{"formula": "Ga2Ge2O7", "sg": "P2_1/c", "case": "electrons", "xc": "r²SCAN with spin–orbit coupling", "highest power factor over relaxation time (300 K) [×10¹⁰ W/(m K² s)]": 2.3, "highest power factor over relaxation time (600 K) [×10¹⁰ W/(m K² s)]": 6.4, "highest power factor over relaxation time (900 K) [×10¹⁰ W/(m K² s)]": 12}
{"formula": "Cu1.75P0.25O", "sg": "Pn-3m", "case": "random alloy", "xc": "r²SCAN", "remark": "The cell didn't keep the structure that is given, since its atoms moved up to 1.4 Å from their sites, so its values are those of a distorted form", "mean lengths of the given structures bonds (Cu–O) [Å]": 1.91, "mean lengths of the given structures bonds (P–O) [Å]": 2.03}
{"formula": "intermetallic V5Fe6Ni", "sg": "Immm", "xc": "r²SCAN", "formation energy [eV per atom]": -0.04}
{"formula": "intermetallic MnPdAuZn", "sg": "I-4m2", "xc": "r²SCAN", "plasma frequency [eV]": 6.13, "rms Fermi velocity [×10⁵ m/s]": 7.10, "resistivity times mean free path [×10⁻¹⁶ Ω m²]": 11.7, "lowest plasma frequency [eV]": 5.61, "highest plasma frequency [eV]": 7.04, "resistivity times mean free path along best axis [×10⁻¹⁶ Ω m²]": 8.69}
{"formula": "Mg6Sn2Si (magnesium tin silicide)", "sg": "Immm", "case": "electrons", "xc": "HSE06 with spin–orbit coupling", "Seebeck coefficient at 300 K (doping 1e+18 per cm³) [μV/K]": -475, "Seebeck coefficient at 300 K (doping 1e+19 per cm³) [μV/K]": -291, "Seebeck coefficient at 300 K (doping 1e+20 per cm³) [μV/K]": -146, "Seebeck coefficient at 300 K (doping 1e+21 per cm³) [μV/K]": -39}
{"formula": "Ag5Au3", "sg": "I-4m2", "xc": "r²SCAN", "reflectance (450 nm) [%]": 43, "reflectance (550 nm) [%]": 92, "reflectance (633 nm) [%]": 94, "reflectance (650 nm) [%]": 94}
{"formula": "Cd4Al6MoO16 (cadmium aluminum molybdenum oxide)", "sg": "I-43m", "case": "indium atom occupying a cadmium lattice site (InCd)", "xc": "HSE06", "transition level above valence band (+1/0) [eV]": 4.05, "transition level below conduction band (+1/0) [eV]": 0.69, "transition level above valence band (0/-1) [eV]": 4.44, "transition level below conduction band (0/-1) [eV]": 0.31}
{"formula": "silicon oxide phosphate (Si5O(PO4)6)", "sg": "R-3", "case": "self-trapped hole", "xc": "r²SCAN", "trapping energy [eV]": 0.84, "level above valence band [eV]": 2.64, "distortion energy [eV]": 1.80}
{"formula": "Tl2ErF5 (thallium erbium fluoride)", "sg": "Immm", "xc": "r²SCAN", "remark": "4f levels left out", "energy above hull [meV/atom]": 48, "density [g/cm³]": 6.97, "formation energy with spin-orbit coupling [eV/atom]": -3.135}
{"formula": "Cu2SnTe3 (copper tin telluride)", "sg": "Cc", "xc": "r²SCAN+rVV10", "plasma frequency [eV]": 0.67, "rms Fermi velocity [×10⁵ m/s]": 3.13, "resistivity times mean free path [×10⁻¹⁶ Ω m²]": 362, "lowest plasma frequency [eV]": 0.48, "highest plasma frequency [eV]": 0.88, "resistivity times mean free path along best axis [×10⁻¹⁶ Ω m²]": 221}
{"formula": "2H-MoTe2", "sg": "P63/mmc", "xc": "r²SCAN+rVV10 shifted to the HSE06 gap", "refractive index at 589 nm (across c)": 5.35, "refractive index at 589 nm (along c)": 4.13, "experiment": "refractive index 4.84 (2H, at 1550 nm, in the basal plane, spectroscopic ellipsometry), refractive index 3.3 (2H, at 1550 nm, along c, spectroscopic ellipsometry)"}
{"formula": "RbKAgSb (rubidium potassium silver antimonide)", "sg": "P2_1/m", "xc": "r²SCAN with spin–orbit coupling", "valence spin splitting [meV]": 0.00, "valence spin splitting coefficient α [eV Å]": 0.00, "conduction spin splitting [meV]": 0.00, "conduction spin splitting coefficient α [eV Å]": 0.00}